Computed values

Compound	Symmetry	System	Theory	Remark	Result	experiment
Na3Li3ZnO4	P63mc	-	HSE06	-	calculated VBM–CBM gap 4.35 eV	-
Ce3N4	R-3m	-	r2SCAN	-	convex hull distance ΔE<sub>hull</sub> 0.0 meV/atom; cohesive energy E<sub>c</sub> 6.02 eV per atom; crystal density 7.36 g/cm^3	-
Ho<sub>2</sub>O<sub>2</sub>(CN<sub>2</sub>)	P-3m1	T/K = 600	r2SCAN	-	lattice thermal conductivity (k<sub>L</sub>) 4.2 W m-1 K-1; κ<sub>lat</sub> without phonon-isotope scattering 4.2 W m-1 K-1; lattice thermal conductivity at a crystallite size of 100 nm 3.5 W m-1 K-1; lattice component of thermal diffusivity 1.6 mm²/s; constant-volume heat capacity 2.67 MJ/(m³ K); specific-heat-weighted anharmonic phonon linewidth in percent of frequency 6.1	-
ScPd<sub>3</sub>(100) (Pm-3m)/SiC(110) (F-43m)	-	-	r²SCAN+rVV10 with HSE06 band edges	this method failed a lab check: a barrier's change between two metals on one substrate	Φ<sub>Bn</sub> 0.84 eV; Φ<sub>Bp</sub> 1.39 eV	-
barium zinc tantalate	P-3m1	T/K = 300	r2SCAN	-	median MFP of heat-carrying phonons 10 nm; median group speed of heat-conducting phonon modes 2.5 km s⁻¹; median relaxation time τ of the heat carriers 5.2 ps	-
VF5	Pnma	-	HSE06	-	calculated VBM–CBM gap 4.78 eV	-
Ti<sub>3</sub>Co<sub>2</sub>Au<sub>3</sub> intermetallic	P-62m	Cu replacing Au (Cu<sub>Au</sub>), 1 of 9 replaced	r2SCAN	-	substitutional energy 0.49 eV	-
SrLa intermetallic	P-3m1	-	r²SCAN+SOC	-	enthalpy of formation 0.08 eV per atom	-
La<sub>4</sub>AsPTe<sub>2</sub>	Pmm2	-1% biaxial strain parallel to (001)	r2SCAN	-	cell length a 4.352 angstrom; lattice constant b 6.257 angstrom; cell parameter along the c axis 9.147 angstrom; crystal density 6.112 g/cm^3; mean distance to the closest neighbouring atom 3.024 angstrom; minimum first-shell distance around As 2.992 angstrom	-
LaSiP3	Pna21	-	r2SCAN	-	bulk modulus K 64 GPa	-
Sr4Zn3F14	P-62m	electrons	HSE06 + SOC	-	peak τ-scaled power factor σS²/τ at 300 K 3.1 ×10¹⁰ W/(m K² s); peak τ-scaled power factor σS²/τ at 600 K 8.6 ×10¹⁰ W/(m K² s); peak τ-scaled power factor σS²/τ at 900 K 15 ×10¹⁰ W/(m K² s)	-
Co<sub>2</sub>PtNi<sub>3</sub> intermetallic	P3m1	-3.6% biaxial strain parallel to (0001)	EAM (force field)	-	cell volume per atom 11.1 Å3/atom	-
potassium trivanadate	P2<sub>1</sub>/m	T/K = 300	r2SCAN	-	lattice thermal conductivity (k<sub>L</sub>) 1.7 W m-1 K-1; κ<sub>lat</sub> without phonon-isotope scattering 1.7 W m-1 K-1; lattice thermal conductivity at a crystallite size of 100 nm 1.5 W m-1 K-1; lattice component of thermal diffusivity 0.76 mm²/s; constant-volume heat capacity 2.27 MJ/(m³ K); specific-heat-weighted anharmonic phonon linewidth in percent of frequency 3.9	-
CoPt<sub>3</sub> intermetallic	I4/mmm	-	HSE06	-	minimum optical phonon frequency ω<sub>min</sub> at the Γ point (imaginary modes negative) -59.72 cm^-1	-
Sr2NiPdN	P4/mmm	-	r2SCAN	-	CIELAB lightness 76; colour parameter a* -2; b* value -1; C* (CIELAB color) 3	-
RbAmGeS4	P21	-	r²SCAN+rVV10	-	centroid of the occupied Ge 4s PDOS (E<sub>VBM</sub> = 0) -10.16 eV; n(Ge 4p) per atom summed over filled states 2.2; n(S 3p) per atom summed over filled states 4.6; centroid of the occupied S 3p PDOS (E<sub>VBM</sub> = 0) -2.32 eV	-
yttrium nickel carbide (YNiC<sub>2</sub>)	Amm2	-	r2SCAN	-	modulus of rigidity 104 GPa; Young modulus 259 GPa; Poisson's ratio (μ) 0.24; crystal density 5.88 g/cm^3; hydrostatic bulk modulus 157 GPa; A<sub>U</sub> 0.39	-
ytterbium phosphate	I4<sub>1</sub>/amd	-	PBE	without LO-TO splitting	highest Γ-point phonon frequency 1002 cm^-1	highest zone-centre phonon = 1065 cm⁻¹ (295 K, micro-Raman)
non-crystalline SiC<sub>0.695</sub> (density 2.474 g/cm³)	-	-	r²SCAN+rVV10	a learned potential made the glass	Cahill-Pohl lower limit to the thermal conductivity at 300 K 1.4 W m-1 K-1; high-temperature limit of the Cahill-Pohl minimum thermal conductivity 1.9 W m-1 K-1; compressional wave velocity 8.91 km s⁻¹; v<sub>T</sub> 5.64 km s⁻¹	-
barium platinum phosphide (BaPt<sub>2</sub>P<sub>3</sub>)	P2<sub>1</sub>/c	T/K = 600	r2SCAN	-	median MFP of heat-carrying phonons 7.4 nm; median group speed of heat-conducting phonon modes 1.8 km s⁻¹; median relaxation time τ of the heat carriers 4.5 ps	-
MgNiCu	Imma	-	r2SCAN	-	ω<sub>p</sub> 5.26 eV; √⟨v_F²⟩ 5.24 ×10⁵ m/s; figure of merit ρ<sub>0λ</sub> 9.59 ×10⁻¹⁶ Ω m²; smallest intraband plasma frequency 4.93 eV; largest intraband plasma frequency 5.54 eV; product of bulk resistivity and mean free path (ρ<sub>0λ</sub>) along the optimal axis 8.64 ×10⁻¹⁶ Ω m²	-
β-Ga2O3	C2/m	N on O's site next to interstitial H	HSE06	-	charge-state transition level (+3/+2) referenced to the VBM 0.88 eV; charge-state transition level (+3/+2) under the CBM 3.30 eV; charge-state transition level (+2/0) referenced to the VBM 1.16 eV; charge-state transition level (+2/0) under the CBM 3.02 eV	-
manganese(III) fluoride	P4<sub>2</sub>/mnm	-	r²SCAN+U	-	net spin moment 0.00 μB/atom	-
ordered FeCo<sub>2</sub>Al<sub>0.5</sub>Ga<sub>0.5</sub>	P4/nmm	m/n superlattice, m = 2, n = 2	PBEsol	-	cell volume per atom 11.1 Å3/atom	-